Values from experiment

Experiments find that AuCd3 (Cu3P type, P63cm, Z = 6, X-ray diffraction) has a unit cell volume of 489.2 Å³.
Experiments find that AlP (F-43m, 8 atoms per cell) has a unit cell volume of 163.1 Å³.
Experiments find that ZrIr2 (C15, Fd-3m, 24 atoms per cell) has a unit cell volume of 398.7 Å³.
Experiments find that LuSF (hexagonal β, P63/mmc, Z = 4, powder, X-ray diffraction) has a unit cell volume of 223.4 Å³.
Experiments find that NaZn2HSe2O7 (Pnma, 52 atoms per cell, 298 K, diffraction) has a unit cell volume of 674.4 Å³.
Experiments find that Ca(OH)2 (portlandite, P-3m1, Z = 1) has a unit cell volume of 54.48 Å³.
Experiment gives HPbClO (C2/m, 16 atoms per cell, diffraction) a unit cell volume of 279.9 Å³.
Experiments find that HfPd2Sn (cubic MnCu2Al-type full Heusler, Fm-3m, 16 atoms per cell, 300 K, powder XRD) has a unit cell volume of 278.1 Å³.
Experiment gives Rb3Mn2Cl7 (Sr3Ti2O7 type, I4/mmm, Z = 2, X-ray powder diffraction) a unit cell volume of 669.2 Å³.
Experiments find that CoSi (cP8, P213, Z = 4) has a unit cell volume of 88.12 Å³.
Experiments find that Lu2Ti2O7 (cubic pyrochlore, Fd-3m, 88 atoms per cell) has a unit cell volume of 1006 Å³.
Experiments find that Ag3AuSe2 (β (fischesserite, cI48), I4132, Z = 8, natural mineral) has a unit cell volume of 990.1 Å³.